{"formula": "Zn3(TeO3)2Cl2", "sg": "C2/m, No. 12", "xc": "r2SCAN+rVV10", "3p-projected electron count per Cl site in the occupied bands": 5.7, "chlorine 3p band centre (filled states only, valence band top at zero) [eV]": -1.83, "2p-projected electron count per O site in the occupied bands": 5.1, "oxygen 2p band centre (filled states only, valence band top at zero) [eV]": -3.27}
{"formula": "KRuO3", "sg": "P6_3/mmc, No. 194", "xc": "r²SCAN", "highest magnetic moment on any atom [Bohr magnetons]": 1.26, "saturation magnetic polarisation Js [T]": 0.00}
{"formula": "Na4In3GaO8", "sg": "R-3m", "xc": "r²SCAN", "electron eff. mass (ab plane) [m_e]": 0.29, "effective mass of electrons along the crystallographic c axis [m_e]": 0.37}
{"formula": "GeO2", "sg": "Fdd2, No. 43", "case": "(111) facet", "xc": "r²SCAN", "surface energy γ [J m⁻²]": 0.60}
{"formula": "Zr4IrBi2", "sg": "I4/mcm, No. 140", "xc": "r²SCAN", "6p-projected electron count per Bi site in the occupied bands": 3.7, "band center ε_6p − EF of occupied Bi states [eV]": -2.84}
{"formula": "Bi7TiRu16O48", "sg": "P-31m, No. 162", "xc": "r²SCAN", "highest magnetic moment on any atom [Bohr magnetons]": 1.29, "saturation magnetic polarisation Js [T]": 0.00, "magnetic energy difference ΔE = E_other − EFM (lowest-energy other order) [meV per magnetic atom]": -60}
{"formula": "glaserite-type Rb3Lu(PO4)2", "xc": "r²SCAN", "ΔE_hull [meV atom⁻¹]": 0.0, "atomization energy per atom [eV/atom]": 5.36, "ρ [g/cm3]": 4.63}
{"formula": "CoNiCu", "sg": "P3m1, No. 156", "xc": "PET-OMat-S (machine-learned potential)", "volume per atom [Å³ per atom]": 11.1}
{"formula": "CoMnPtO6", "sg": "P-31c, No. 163", "xc": "r2SCAN+U", "site-resolved magnetic moment (Mn) [Bohr magnetons]": 2.70, "site-resolved magnetic moment (Pt) [Bohr magnetons]": -0.19, "site-resolved magnetic moment (O) [Bohr magnetons]": -0.13}
{"formula": "Ta4AlGe", "sg": "P4/mcc, No. 124", "xc": "r²SCAN", "unscreened free-carrier plasma energy ħω_p [eV]": 3.50, "minimum unscreened ħω_p over polarizations [eV]": 2.53, "energy of the lowest plasmon mode [eV]": 20.34, "percentage of solar radiation absorbed by an opaque slab [%]": 45, "visible light transmittance of a 10 nm film [%]": 19, "energy width ΔE of the hyperbolic window [eV]": 0.00}
{"formula": "Ta2V3Mn", "sg": "R-3m, No. 166", "case": "(10-14) facet, spin-restricted", "xc": "GGA-PBEsol", "surface energy γ [J m⁻²]": 3.45}
{"formula": "AcCoRhO6", "sg": "P312, No. 149", "xc": "r2SCAN+U", "enthalpy of formation [eV/atom]": -1.72}
{"formula": "Mg4PdPt5", "sg": "Pmmm, No. 47", "xc": "r²SCAN", "shortest Mg–Pt distance [Å]": 2.69, "shortest Pd–Pt distance [Å]": 2.77}
{"formula": "Ca2Ni12Si7", "sg": "P-6, No. 174", "xc": "HSE06", "computed bandgap [eV]": 0.00}
{"formula": "LiCoRhF6", "sg": "P4_2nm, No. 102", "xc": "r2SCAN+U", "electron eff. mass (ab plane) [m_e]": 3.2, "effective mass of electrons along the crystallographic c axis [m_e]": 21}
{"formula": "Ba3(PO4)2", "sg": "P2_1/c, No. 14", "xc": "r²SCAN", "single-crystal elastic constant C44 [GPa]": 26.5, "single-crystal elastic constant C55 [GPa]": 16.2, "single-crystal elastic constant C66 [GPa]": 15.9, "single-crystal elastic constant C15 [GPa]": 2.7, "single-crystal elastic constant C25 [GPa]": 0.9, "single-crystal elastic constant C35 [GPa]": -2.7}
{"formula": "Au3Al", "sg": "P-6m2, No. 187", "xc": "GGA-PBEsol", "basal-plane resistivity scaling figure of merit (ρ0λ) [10⁻¹⁶ Ω m²]": 15.54, "ρλ figure of merit for c-axis transport [10⁻¹⁶ Ω m²]": 15.68}
{"formula": "LiNdTi2O6", "sg": "Pmc21", "xc": "r²SCAN", "5d-projected electron count per Nd site in the occupied bands": 1.2, "neodymium 5d band centre (filled states only, valence band top at zero) [eV]": -2.49, "3d-projected electron count per Ti site in the occupied bands": 2.0, "titanium 3d band centre (filled states only, valence band top at zero) [eV]": -2.82, "2p-projected electron count per O site in the occupied bands": 4.9, "oxygen 2p band centre (filled states only, valence band top at zero) [eV]": -1.91}
{"formula": "Ga2Se2S", "sg": "Cc, No. 9", "xc": "r²SCAN", "K0 [GPa]": 34}
{"formula": "La2RuAgGa", "sg": "P21/m", "case": "99Ru Mössbauer spectrum", "xc": "r²SCAN", "Ru IS vs. Ru metal [mm/s]": 0.03, "eQV_zz(Ru) [mm/s]": -1.05, "principal EFG component Vzz at the Ru site [×10²¹ V/m²]": -13.6, "EFG asymmetry parameter η at the Ru site": 0.21}
{"formula": "SmCoIn5", "sg": "P4/mmm, No. 123", "xc": "r²SCAN", "remark": "metallic, and in good metals electrons carry most of the heat", "electronic thermal conductivity κe at 300 K estimated using the Wiedemann-Franz law [W/(m·K)]": 56, "ratio of bulk modulus to shear modulus": 1.79, "longitudinal acoustic velocity [km s⁻¹]": 3.98, "vt [km s⁻¹]": 2.25, "Debye sound velocity vD [km s⁻¹]": 2.51, "Debye temperature [K]": 265, "κph,min [W/(m·K)]": 0.60}
{"formula": "HfPt3 on Ge(001)", "xc": "r²SCAN", "interface energy [J m⁻²]": 1.07}
{"formula": "δ-AuSn", "sg": "P6_3/mmc, No. 194", "xc": "vdW-DF2", "enthalpy of formation [eV/atom]": -0.16, "measured": "formation enthalpy = -30.5 kJ/mol (at 273 K, by metal solution calorimetry)"}
{"formula": "La6AuIn3", "sg": "Pnnm, No. 58", "xc": "r²SCAN", "product of resistivity and electron mean free path along the least favourable axis [×10⁻¹⁶ Ω m²]": 55.4}
{"formula": "RbAcMo2O7", "sg": "P4/mmm", "xc": "r2SCAN+U", "hole effective mass in the ab plane [m_e]": 1.5}
{"formula": "Nb5V2", "sg": "I4/mmm, No. 139", "xc": "GGA-PBEsol", "ρ [g/cm3]": 8.27, "formation energy with respect to competing phases [meV atom⁻¹]": 69, "density of states at the Fermi energy [per eV per atom]": 1.54}
{"formula": "In2O3-GeO2 glass (molar ratio 90.5:9.5)", "xc": "r2SCAN+rVV10", "remark": "a learned potential made the glass", "Cahill-Watson-Pohl minimum thermal conductivity at T = 300 K [W/(m·K)]": 0.88, "high-temperature amorphous limit of thermal conductivity (Cahill–Pohl) [W/(m·K)]": 0.97, "longitudinal sound velocity [km s⁻¹]": 4.93, "transverse elastic wave velocity [km s⁻¹]": 2.44}
{"formula": "AgCdAuGeTe4", "sg": "I-4", "xc": "r²SCAN", "ρ [g/cm3]": 6.50, "formation energy with respect to competing phases [meV atom⁻¹]": 35, "atomization energy per atom [eV/atom]": 2.72, "density of states at the Fermi energy [per eV per atom]": 0.01}
{"formula": "Ca2PdPtN2", "sg": "Pmmm", "xc": "GGA-PBEsol", "K0 [GPa]": 111}
{"formula": "Mg2HgTe3", "sg": "P3_1, No. 144", "xc": "HSE06", "computed bandgap [eV]": 1.96}
{"formula": "Pb4CdTe5", "sg": "C2/m, No. 12", "case": "using the Pb4ZnTe5 cell parameters", "xc": "HSE06", "computed bandgap [eV]": 0.67}
{"formula": "FeIr5", "sg": "Cm, No. 8", "xc": "r²SCAN", "computed bandgap [eV]": 0.00}